With r²SCAN, we obtain for Ta5W4Cr (P4/mmm, #123) a spectral width of the indefinite-permittivity range of 0.00 eV and an average imaginary part of the interband relative permittivity (800–2500 nm) of 27. With r²SCAN, we obtain for Gd2MoO6 (I4_1/acd, #142) (for T = 600 K) a median mean free path Λ of thermal energy carriers of 1.1 nm, a median vg (heat carriers) of 2.4 km s⁻¹ and a median relaxation time of heat-carrying phonons of 0.55 ps. Calculations on Hf2PbB (P6_3/mmc, #194) (spin-orbit: if heavy) with the Boltzmann equation for a metal (on r²SCAN's electron-phonon coupling, with PBEsol's spin-orbit correction) yield a resistivity due to phonon scattering at room temperature, calculated with the r2SCAN functional and any correction for spin-orbit interaction of 16.03 μΩ·cm, a lowest principal value of ρe-ph at room temperature from r2SCAN with any correction for spin-orbit interaction of 11.67 μΩ·cm, a resistivity along the most resistive direction divided by that along the least resistive (r²SCAN, any spin-orbit correction included) of 5.41, an electron mean free path λ at room temperature (r2SCAN, with any SOC correction) of 13.6 nm, a Drude transport lifetime τtr at room temperature of 18.8 fs and an electrical resistivity of a square nanowire 8 nm wide at room temperature (r2SCAN, with any SOC correction) of 25.0 μΩ·cm. Calculations on Rb2Ti2Se5 (C2/c, #15) with r²SCAN+rVV10 yield a formation energy of -1.38 eV/atom. Calculations on TiWN2 (Imm2, #44) with r²SCAN yield a formation energy of -1.22 eV/atom. With r²SCAN, we obtain for CaZnOSe (Cmc2_1, #36) a principal component of the electric field gradient at the selenium site of -9.26 ×10²¹ V/m² and a η of the EFG at Se of 0.21. Calculations on Y2CuZn2 (Immm, #71) with r²SCAN yield an yttrium 4d occupation number per atom of 2.4, a centroid of the occupied Y 4d PDOS (EF = 0) of -1.68 eV, a copper 3d occupation number per atom of 9.7, a centroid of the occupied Cu 3d PDOS (EF = 0) of -3.14 eV, a zinc 3d occupation number per atom of 9.9 and a centroid of the occupied Zn 3d PDOS (EF = 0) of -7.39 eV. With GGA-PBEsol, we obtain for Ni2CuGa3 (P-3m1, #164) (lattice parameters set to Ni2CuAl3 values) a minimum optical phonon frequency ω_min at the Γ point (imaginary modes negative) of 91.50 cm^-1. With r²SCAN, we obtain for Hf3Ni2IrGa3 (P-62m) a real part of the dielectric function at 633 nm of 13 and an imaginary part of the dielectric function at 633 nm of 20. With GGA-PBEsol, we obtain for Sc3ZrNb2N6 (Cmcm) a modulus of rigidity (G) of 188 GPa and a Young's modulus E of 457 GPa. Calculations on orthorhombic Fe3C(011) deposited on fcc Cu(100), fit 2 with r²SCAN+rVV10 yield a separation work of 3.00 J m-2, a d_min (film–substrate) of 2.14 Å and a junction contact potential of -0.592 eV. Calculations on ordered Ta0.875Nb0.125 (100) (I4/mmm, #139) with r²SCAN yield a work function Φ of 4.81 eV. Calculations on rhombohedral neodymium oxide fluoride with HSE (remark: 4f levels left out) yield a calculated band gap of 6.04 eV. Calculations on Y2Ni4PtGe3 (P-4m2) with r²SCAN yield a density of states at the Fermi level with spin-orbit coupling of 0.66 per eV per atom. With r²SCAN with HSE06 band edges, we obtain for the point defect Ho_Hg in wurtzstannite Cu2HgGeS4 (remark: 4f levels left out) a (0/+) defect level above the top of the valence band of 1.18 eV and a (0/+) defect level below the bottom of the conduction band of 0.01 eV. Calculations on full-Heusler Ni2HfSn (Fm-3m) with vdW-DF2 yield a P-wave velocity of 4.08 km s⁻¹, a transverse acoustic velocity of 1.84 km s⁻¹ and a Debye temperature (ΘD) of 238 K. Experiment gives it a Debye temperature of 280 K (calorimetric, low-temperature specific heat). With r²SCAN+rVV10, we obtain for La6As2PSe3 (C2/m) a modulus of rigidity (G) of 42.2 GPa, a Young's modulus E of 106 GPa, a Poisson's ratio (μ) of 0.26, a calculated density of 6.08 g/cm³, a bulk modulus of elasticity of 74.4 GPa and a Ranganathan–Ostoja-Starzewski anisotropy index of 1.5. Calculations on Rh(001) on Al-ended LiAlO2(101) (γ-LiAlO2 structure) with r²SCAN+rVV10 yield an interface spacing of 1.93 Å. Calculations on La3Rh3Te4 (I-43d, #220) with r²SCAN yield a formation energy of -1.28 eV/atom. Calculations on orthorhombic Si2N2O(010) deposited on hexagonal BeO(11-20) with r²SCAN+rVV10 yield a separation work of 2.70 J m-2, a d_min (film–substrate) of 1.64 Å and an interface dipole Δ of 1.08 eV. Calculations on Ta2V3Fe (R-3m, #166) with r²SCAN yield an antiferromagnetic transition temperature of 176 K, a mean-field estimate of the ordering temperature of 223 K, an energy width of the spin-wave spectrum of 111 meV and a maximum spin-wave velocity of 22 km s⁻¹. With r²SCAN, we obtain for MnCoB2 (Pmc2_1, #26) an abs. cross section per particle volume (small sphere in water, 400–700 nm) of 16 μm²/μm³ and an abs. cross section per particle volume (small sphere in water, 700–1350 nm) of 3.8 μm²/μm³. With GGA-PBEsol, we obtain for Mg4In4Sn (Cm, #8) a volume of 23.1 A^3/atom. Calculations on In2Ga2SiTe4 (C2, #5) with r²SCAN+rVV10 yield a formation energy of -0.33 eV/atom. With r²SCAN+U, we obtain for GaCrF6 (R-3) (at 600 K) a 3rd-order/2nd-order force ratio in percent for thermal displacements with classical statistics of 25, a % of heat-carrying phonon scattering from 4ph processes of 13 and a percentage contribution of tunneling to thermal conductivity of 9. With r²SCAN, we obtain for Ca2Ni4AlGe3 (P-4m2, #115) a ρ × λ (worst axis) of 20.4 ×10⁻¹⁶ Ω m². Calculations on ZnInAlSe4 (I-4, #82) with r²SCAN+rVV10 yield a volume of 25.2 A^3/atom. Calculations on NiCuZn5 (P4/mmm, #123) with r²SCAN yield a magnitude of CQ(Cu) of 6.01 MHz and a position of the highest-frequency peak in the copper NQR spectrum of 3.01 MHz. With r²SCAN, we obtain for La6Co3Te (P2_1/m, #11) a density of states at the Fermi level with spin-orbit coupling of 0.68 per eV per atom. Calculations on recoil-free γ-ray resonance absorption by tin-119 in MgSnF4 (C2, #5) with r²SCAN+rVV10 yield a tin isomer shift referenced to SnO2 or CaSnO3 of 3.59 mm/s, a tin quadrupole splitting Δ of 1.87 mm/s, a principal component of the electric field gradient at the tin site of -21.8 ×10²¹ V/m² and a η of the EFG at Sn of 0.47. Calculations on BaIn2(P2O7)2 (C2/c) (at 300 K) with r²SCAN yield a phonon frequency at which cumulative κ_lat reaches 50% of the total of 55 cm^-1 and a phonon frequency at which cumulative κ_lat reaches 90% of the total of 203 cm^-1. Calculations on hexagonal ZnO(10-10) deposited on 4H SiC(11-20) with r²SCAN+rVV10 yield a separation work of 2.80 J m-2, a d_min (film–substrate) of 1.70 Å and an interface dipole Δ of -1.37 eV.